Simulation summary

compound & symmetry & case & functional & result & experiment \\
\hline
(HF)(NOF3) & P21 & - & the Bethe-Salpeter equation for an X-ray absorption spectrum (on r2SCAN's bands) & Bethe–Salpeter N 1s photoabsorption cross section at the lowest-energy peak 17.445 Mb & - \\
Pb3SnSiSe7 & P63 & - & r2SCAN & enthalpy of formation -0.56 eV atom⁻¹ & - \\
WSSe & - & isolated sheet, two layers, parallel, Se over W & PET-OMat-S+D3(BJ) (machine-learned potential) & adhesion energy between the two layers 0.534 J m⁻² & - \\
beta-ZrI2 & - & - & r2SCAN+rVV10 & enthalpy of formation -1.05 eV atom⁻¹ & ZrI2 (phase not stated): formation enthalpy -259 kJ/mol (298 K) \\
wurtzite BeO & - & -1.5% biaxial strain in the (0001) plane & PBEsol & V/N 6.7 A^3/atom & unstrained BeO (P63mc): volume 6.90 Å³/atom (diffraction) \\
KAlMo2O8 (potassium aluminum molybdenum oxide) & P-3m1 & - & r2SCAN & V/N 15.6 A^3/atom & - \\
Li3FeF6 (lithium iron fluoride) & P-31m & oxygen substituting for fluorine (O(F)), 5.56% O & PBE & total spin magnetic moment of the cell 14 μB; maximum atom-resolved spin moment 3.604 μB & - \\
ordered Zn0.25Cd0.75Se & I-42m & - & PBE+D3(BJ) & V/N 23.4 A^3/atom & - \\
PdTe & P4/nmm & - & r2SCAN & V/N 23.1 A^3/atom & PdTe (P63/mmc): volume 21.17 Å³/atom (diffraction) \\
Zr3N3SeCl & R-3m & - & HSE06 & theoretical electronic band gap 1.50 eV & - \\
CsAgI2 (cesium silver iodide) & I-42d & - & r2SCAN+rVV10 & net spin moment 0.00 μB per atom & - \\
rhombohedral FeF3 & - & - & spin-polarised G0W0@HSE06 & separation between the conduction band edge and the lowest unoccupied d level in G₀W₀ starting from HSE06 0.00 eV & - \\